Calculated properties

According to HSE06, tetragonal LaAg$_2$GeSb [P4/nmm, No. 129] (remark: doubtful: it includes the strain energy of another functional's geometry) has a formation energy of -0.54 eV per atom.
According to HSE06, orthorhombic RbNbTeO$_6$ [Imma, No. 74] has a theoretical least direct gap of 4.41 eV, a theoretical band gap with spin-orbit coupling of 4.09 eV and a theoretical least direct gap with spin-orbit coupling of 4.41 eV.
According to HSE06, MgAlAsTe [R3m] has a theoretical band gap of 1.77 eV.
According to r2SCAN, ZrCuSiAs-type LaZnAsO [P4/nmm] (at 300 K) has a median free path (heat carriers) of 22 nm, a median speed (heat carriers) of 2.4 km/s and a median lifetime (heat carriers) of 11 ps.
When Sb2Se3 (Pnma) is measured, the static permittivity is 110 (approximate, at 10 GHz). At the LDA level, orthorhombic Sb2Se3 [Pnma] shows a static dielectric constant of 87.6.
At the r2SCAN+rVV10 with HSE06 band edges level, Ti replacing Nb in orthorhombic Ag$_3$NbSe$_2$S$_2$ [Cmm2, No. 35] (in the growth regime where the defect forms most readily) shows a formation energy with Fermi level at valence band top (charge 0) of 1.02 eV and a formation energy with Fermi level at valence band top (charge -1) of 1.32 eV.
At the r2SCAN level, TiNb5C6 [C2/m] shows an elastic constant (C44) of 235 GPa, an elastic constant (C55) of 238 GPa, an elastic constant (C66) of 207 GPa, an elastic constant (C15) of -37.2 GPa, an elastic constant (C25) of 35.2 GPa and an elastic constant (C35) of 1.2 GPa.
At the r2SCAN level, a (010) slab of orthorhombic Nb$_3$Mo$_2$Ru [Cmmm, No. 65] (13.5 Å slab) shows a mean distance to the nearest neighbour of 2.700 Å, a distance between the film's outermost nuclei of 11.22 Å and a shortest distance between two atoms of 2.618 Å.
According to r2SCAN, the Sb 3d XPS peak of cubic ordered In$_{0.125}$Ga$_{0.875}$Sb [F-43m, No. 216] (reference: antimony, in space group 166) has a binding energy from the valence band top of 527.78 eV, a binding energy shift of -0.42 eV, an initial state part of the shift of -0.78 eV and a screening part of the shift of 0.36 eV.
At the PBEsol level, In2B3N5 [I-4m2] (at 2 GPa) shows a lowest optical phonon at the zone centre (negative if imaginary) of 36.99 cm⁻¹.
At the r2SCAN level, hexagonal Zr$_6$CrSb$_2$ [P-62m, No. 189] shows a bulk modulus of 106 GPa.
According to r2SCAN, BaSrCr2O8 [R-3] has an elastic constant (C11) of 76.1 GPa, an elastic constant (C12) of 40.9 GPa, an elastic constant (C13) of 38.8 GPa, an elastic constant (C33) of 50.8 GPa, an elastic constant (C44) of 32.2 GPa and an elastic constant (C14) of 10.0 GPa.
At the r2SCAN+rVV10 level, rhombohedral Li$_3$Tl$_3$CdBr$_8$ [R-3m, No. 166] shows a formation energy of -1.25 eV per atom.
According to r2SCAN shifted to the HSE06 gap + SOC, rhombohedral Na$_2$InSbCl$_6$ [R3, No. 146] has a refractive index at long wavelengths of 1.97, an electronic permittivity of 3.90, a refractive index at 589 nm of 2.08, a birefringence at long wavelengths of 0.005, a birefringence at 589 nm of 0.005 and a Abbe number of 11.
Experiment gives FeVO4 (P-1) a formation enthalpy of -277.72 kcal/mol (298 K). At the r2SCAN+U level, triclinic FeVO4 [P-1] shows a formation energy of -2.07 eV per atom.
According to r2SCAN, niningerite (magnesium sulfide) has an electron Frohlich coupling of 1.34, an electron polaron binding of 69 meV, an electron polaron mass of 0.46 m_e, a hole Frohlich coupling of 2.37, a hole polaron binding of 124 meV and a hole polaron mass of 1.9 m_e.
According to r2SCAN+rVV10 with HSE06 band edges, I4/mmm Na2HgO2(001) on Pna21 MgGeN2(010) has a valence offset (film less substrate) of 0.20 eV and a conduction offset (film less substrate) of -1.18 eV.
In the lab, SrC2 (I4/mmm) shows a highest zone-centre phonon of 1850 cm⁻¹ (powder). According to r2SCAN, monoclinic strontium carbide (remark: without LO-TO splitting) has a highest zone-center phonon of 1914 cm⁻¹.
In experiments on Zn2Te3O8 (C2/c), the formation enthalpy is -1722 kJ/mol (powder, 298.15 K, acid-solution calorimetry in 5 N HCl). According to r2SCAN0, zincospiroffite (Zn$_2$Te$_3$O$_8$) has a formation energy of -1.27 eV per atom.
According to r2SCAN, rhombohedral Hf$_2$NbMn$_9$ [R-3m, No. 166] has a states at Fermi level with spin-orbit coupling of 0.73 per eV per atom and a cohesive energy with spin-orbit coupling of 3.95 eV/atom.
At the HSE06 + SOC level, holes in triclinic TeSe$_3$O [P1, No. 1] shows a Seebeck coefficient at 600 K (doping 1e+18 per cm³) of 596 μV/K, a Seebeck coefficient at 600 K (doping 1e+19 per cm³) of 399 μV/K, a Seebeck coefficient at 600 K (doping 1e+20 per cm³) of 212 μV/K and a Seebeck coefficient at 600 K (doping 1e+21 per cm³) of 78 μV/K.
According to r2SCAN, monoclinic zirconium pyroarsenate (ZrAs$_2$O$_7$) [C2/c, No. 15] has an electron effective mass of 0.88 electron masses.
According to HSE06, LaTlInBiSe4 [P2/m] has an electron effective mass of 0.20 electron masses.
According to r2SCAN, rhombohedral LaCoPd$_2$Ga$_4$ [R-3m, No. 166] has a mean Bader basin volume (La) of 23.7 Å³, a mean Bader basin volume (Co) of 12.5 Å³, a mean Bader basin volume (Pd) of 20.1 Å³ and a mean Bader basin volume (Ga) of 15.8 Å³.